According to PBEsol, cubic rhenium trioxide has a volume of 13.4 Å³ per atom. Measurements on it find a volume of 13.02 Å³/atom (diffraction).

At the r²SCAN level, BaNa2SiO4 (space group #121) shows a volume of 14.1 Å³ per atom.

At the r²SCAN+rVV10 level, ThY3Cs3Te8 (space group #166) shows a volume of 41.4 Å³ per atom.

At the PBEsol level, CrRuIrGa (space group R3m) (+2% uniaxial strain along [1-100]) shows a volume of 13.4 Å³ per atom.

According to HSE06, Mg5Ag6In (space group Immm) has a volume of 18.6 Å³ per atom.

According to MACE-MPA-0 (machine-learned potential), PdCuAsO (space group P4/nmm) has a volume of 17.1 Å³ per atom.

At the r²SCAN level, Mg2InSbN4 (space group I-42m) shows a volume of 13.9 Å³ per atom.

According to MACE-MPA-0+D3(BJ) (machine-learned potential), Bi4O3Te3 (space group #160) has a volume of 24.1 Å³ per atom.

According to r²SCAN+U, CoAsO4 (space group #74) has a volume of 10.4 Å³ per atom.

At the r²SCAN level, SrGaIrO6 (space group P312) shows a volume of 13.7 Å³ per atom.

At the PET-MAD-S 1.6 (machine-learned potential) level, SnAuSr (space group #63) (remark: doubtful: it relaxed to a cell whose proportions differ from the given one's by over 8%) shows a volume of 28.5 Å³ per atom. In the lab, SnAuSr (Pnma) shows a volume of 25.91 Å³/atom (diffraction).

At the HISS level, InAgHf2 (space group #123) shows a volume of 20.5 Å³ per atom.

At the PBEsol level, NbVHf2N4 (space group #156) shows a volume of 10.4 Å³ per atom.

According to r²SCAN+rVV10, LaAt3 (space group Cmcm) has a volume of 42.2 Å³ per atom.

According to r²SCAN+U, VW2O6 (space group P42/mnm) has a volume of 11.1 Å³ per atom.

According to rVV10, In3Cu2Ti3 (space group #189) has a volume of 17.8 Å³ per atom.